First-principles data

Sr$_6$GeO$_8$ [Fm-3m, No. 225] was studied in DFT (r2SCAN), where its incompressibility equals 97 GPa.
Nb$_3$In [P4/mmm, No. 123] was studied in DFT-PBEsol, where its incompressibility equals 155 GPa.
Ag$_2$MgSnSe$_4$ [I-42m, No. 121] was studied in r²SCAN+rVV10, where its incompressibility equals 52 GPa.
ordered In$_{0.6}$Al$_{0.4}$P$_{0.8}$As$_{0.2}$ [R3m, No. 160] was studied in PET-MAD-S 1.6 (machine-learned potential), where its incompressibility equals 68 GPa.
KV4O10 [Cmcm] was studied in r²SCAN+U, where its incompressibility equals 70 GPa.
Within EAM (force field), Mg$_4$Cu$_3$AgAl$_4$ [P2/m, No. 10] is found to have an incompressibility of 83 GPa.
Within r²SCAN+U, BaMnF4 [Cmc21] is found to have an incompressibility of 58 GPa.
HfGaGe [Cmcm, No. 63] was studied in DFT (r2SCAN), where its incompressibility equals 118 GPa.
Al$_2$RuO$_6$ [P4$_2$/mnm, No. 136] was studied in DFT (r2SCAN), where its incompressibility equals 234 GPa.
Pd(SeO$_3$)$_2$ [P2$_1$/c, No. 14] was studied in DFT (r2SCAN), where its incompressibility equals 40 GPa.
Within DFT (r2SCAN), Hf$_2$RhAu [C2/m, No. 12] is found to have an incompressibility of 163 GPa.
Sc$_4$Sb$_3$S [Cmmm, No. 65] was studied in DFT (r2SCAN), where its incompressibility equals 75 GPa.
Within MACE-MPA-0 (machine-learned potential), Ca$_2$PdSe [R-3m, No. 166] is found to have an incompressibility of 43 GPa.
Zr2S3Se [P3m1] was studied in GFN1-xTB (tight binding) (remark: doubtful: it relaxed to a cell whose proportions differ from the given one's by over 8%), where its incompressibility equals 52 GPa.
In the lab, Ta4AlC3 (P63/mmc) shows a bulk modulus of 261 GPa (powder, anvil cell compression). Within RPA, Ta$_4$AlC$_3$ MAX phase (geometry: r2SCAN) is found to have an incompressibility of 246 GPa.
Within r²SCAN+rVV10, C9H11Cl2NO2 [C2/m] is found to have an incompressibility of 12 GPa.
Within r²SCAN+rVV10, CaAl$_2$Cl$_8$ [I4$_1$/acd, No. 142] is found to have an incompressibility of 16 GPa.
Pt$_2$Bi$_3$ [R-3c, No. 167] was studied in r²SCAN+rVV10, where its incompressibility equals 90 GPa.
Within DFT-PBEsol, spinel CuTi2S4 [Fd-3m] is found to have an incompressibility of 108 GPa.
Within PET-OMat-S (machine-learned potential), Ti$_2$NbAl$_3$ [Cmmm, No. 65] is found to have an incompressibility of 122 GPa.
ordered Ta$_{0.2}$Nb$_{0.8}$N [Amm2, No. 38] was studied in DFT-PBEsol, where its incompressibility equals 343 GPa.
AgNiP4O12 [C2/c] was studied in r²SCAN+U, where its incompressibility equals 57 GPa.
Within DFT (r2SCAN), YReCo [Imma, No. 74] is found to have an incompressibility of 145 GPa.
YCuBC [P4/nmm] was studied in DFT-PBEsol, where its incompressibility equals 149 GPa.